Computed values

We ran r²SCAN on Sr4SiGeO8 (space group F222) (+0.75% shear strain between [100] and [001]) and found that its lowest optical-branch frequency at the BZ center (negative for an imaginary mode) is 68.98 cm⁻¹.

When trigonal Nb10Si6C (space group P-31m) is calculated with r²SCAN, the Nb 4d contribution to N(EF) in states per eV per Nb atom is 0.74, the Si 3p contribution to N(EF) in states per eV per Si atom is 0.10 and the C 2p contribution to N(EF) in states per eV per C atom is 0.067.

When S on the shared Ge/Si sublattice at the interface of NiSi0.5Ge0.5(010) with Si0.5Ge0.5(001) (1.62×10¹⁴ per cm²) is calculated with r²SCAN (remark: a lone dopant may differ; an idealized interface; this method failed its lab check), the electron Schottky barrier height is 0.52 eV and the p-type Schottky barrier height is 0.08 eV.

We ran r²SCAN on a tetragonal Cu2FeSiSe4(101) slab (space group I-42m) (top layer a half layer of Fe, then Se) and found that its E − E_VBM of occupied surface states is 0.10 eV and its scalar surface stress ½ Tr f (positive if tensile) is -0.4 N/m.

When tetragonal CuF2 (cupric fluoride) (space group P42/mnm) is calculated with MACE-MPA-0 (machine-learned potential), the mean atomic volume is 12 Å³/atom. In the lab, CuF2 (P21/c) shows a volume of 11.57 Å³/atom (diffraction).

When monoclinic KPbMnBr5 (space group C2/c) is calculated with r2SCAN+U+rVV10, the electric field gradient Vzz at Mn is 1.37 ×10²¹ V/m², the asymmetry parameter of the electric field gradient at Mn is 0.94, the magnitude of the Mn quadrupole coupling constant is 11.0 MHz and the Mn NQR frequency ν_NQR (highest line) is 2.93 MHz.

We ran r²SCAN on monoclinic K3PrDy2O6 (space group C2/m) (remark: 4f levels left out) and found that its theoretical band gap Eg is 4.3 eV.

We ran r²SCAN on rhombohedral Ag2ZrTeO6 (space group R-3) and found that its high-frequency edge of the phonon DOS is 820 cm⁻¹, its first moment of the normalized phonon density of states is 313 cm⁻¹, its θD (from mean phonon frequency) is 600 K, its largest phonon DOS gap is 96 cm⁻¹, its zero-point vibrational energy (ZPVE) is 58.2 meV/atom and its heat capacity per unit mass at constant volume and 298 K is 0.377 J/g·K.

We ran r2SCAN+DMFT at 600 K with a fixed double counting on monoclinic Ti8C4O3 (space group C2/m) and found that its magnetic-ion character at the poorer band edge in DMFT, set to 0 if gapless or if a wide band determines the gap is 0.00 %.

When tetragonal ordered Zn0.5Cd0.5O (space group P4/mmm) is calculated with HSE, the lowest optical-branch frequency at the BZ center (negative for an imaginary mode) is -106.9 cm⁻¹.

We ran MACE-MPA-0 (machine-learned potential) on orthorhombic Cr2MoFe6Si3 (space group Immm) and found that its Debye temperature ΘD from the average sound velocity is 504.8 K.

We ran r2SCAN shifted to the HSE06 gap on rhombohedral Sr2CuO2Br (space group R-3m) and found that its n(E ⊥ c) at 589 nm is 1.91 and its refractive index for 589 nm light polarised parallel to the c-axis is 1.84.

When ScSeS (space group P-1) is calculated with r2SCAN+SOC (remark: doubtful: it includes the strain energy of another functional's geometry), the E_f is -1.7 eV per atom.

When electrons in BaLaAuTe3 (space group Cmcm) is calculated with r2SCAN + spin-orbit coupling (remark: The undoped crystal's own electrons and holes change the coefficient by 10 μV/K or more up to 10¹⁸ per cm³ at 900 K, and the second set's often at heavier doping and lower temperature too. Those values hang on the gap, and on giving electrons and holes the same relaxation time. r2SCAN usually makes a gap too narrow. HSE06 gives these bands a gap of 1.17 eV), the Seebeck coefficient at 300 K and a carrier concentration of 1e+18 cm⁻³ is -498 uV/K, the Seebeck coefficient at 300 K and a carrier concentration of 1e+19 cm⁻³ is -301 uV/K, the Seebeck coefficient at 300 K and a carrier concentration of 1e+20 cm⁻³ is -123 uV/K and the Seebeck coefficient at 300 K and a carrier concentration of 1e+21 cm⁻³ is -28 uV/K.

We ran r2SCAN+U on monoclinic Tl4Ni7(PO4)6 (space group Cm) and found that its energy above hull (E_hull) is 5 meV/atom, its mass density is 5.96 g/cm³ and its formation energy with SOC is -1.917 eV per atom.

We ran r²SCAN on Ag6RhF12 (space group R-3) and found that its average on-site force constant of Ag is 106 N/m, its average on-site force constant of Rh is 647 N/m and its average on-site force constant of F is 85 N/m.

When Ba2Au4Ga3Ge (space group P-4m2) is calculated with r²SCAN, the average QTAIM atomic volume of Ba is 25.3 Å^3, the average QTAIM atomic volume of Au is 26.6 Å^3, the average QTAIM atomic volume of Ga is 17.2 Å^3 and the average QTAIM atomic volume of Ge is 19.9 Å^3.

When orthorhombic ErScS3 (space group Pnma) is calculated with r²SCAN, the E_f is -2.3 eV per atom.

We ran r2SCAN with HSE06 band edges on Zr(Y) in hexagonal delafossite YCuO2 (in the growth that favours it most) and found that its energy of formation for net charge +1 with the electron chemical potential at the VBM is -0.29 eV, its energy of formation for net charge 0 with the electron chemical potential at the VBM is 2.63 eV and its energy of formation for net charge -1 with the electron chemical potential at the VBM is 5.24 eV.

We ran r2SCAN+rVV10 on monoclinic SrLaAgS3 (space group P21/m) and found that its electric field gradient Vzz at La is 6.63 ×10²¹ V/m², its asymmetry parameter of the electric field gradient at La is 0.80, its magnitude of the La quadrupole coupling constant is 33.0 MHz and its La NQR frequency ν_NQR (highest line) is 6.59 MHz.

We ran AM05 on orthorhombic HfCu3Se2S2 (space group Cmm2) and found that its E_f is -0.5 eV per atom.

We ran r²SCAN on YPd14Bi (space group P4/mmm) and found that its mean net atomic charge of Y from Bader analysis is 1.73 e, its mean net atomic charge of Pd from Bader analysis is -0.17 e and its mean net atomic charge of Bi from Bader analysis is 0.70 e.

We ran r2SCAN with HSE06 band edges on Ni(Si) in zinc-blende Ge0.5Si0.5 (space group F-43m) (remark: further charges may be stable) and found that its luminescence band width at 300 K for capture of a hole by the defect with charge -1 is 0.20 eV.

When CuMgIn2Te4 (space group I-42m) is calculated with r2SCAN+rVV10, the optical dielectric constant (real part, 633 nm) is 8.8 and the imaginary part of the dielectric function at 633 nm is 4.3.